[r²SCAN] Lu5IrSb2 (I4/mcm): volume per atom = 25.1 Å3/atom
[LDA] cubic perovskite KMgF₃: volume per atom = 11.9 Å3/atom; vs measured: volume 12.67 Å³/atom (diffraction)
[r²SCAN] Tl₃TaS₄ (I4̄3m, No. 217): volume per atom = 29.1 Å3/atom; vs measured: volume 28.20 Å³/atom (diffraction)
[PET-OMAD-S+D3(BJ) (machine-learned potential)] marcasite-type RuAs₂ (Pnnm, No. 58): volume per atom = 16.1 Å3/atom; vs measured: volume 16.61 Å³/atom (diffraction)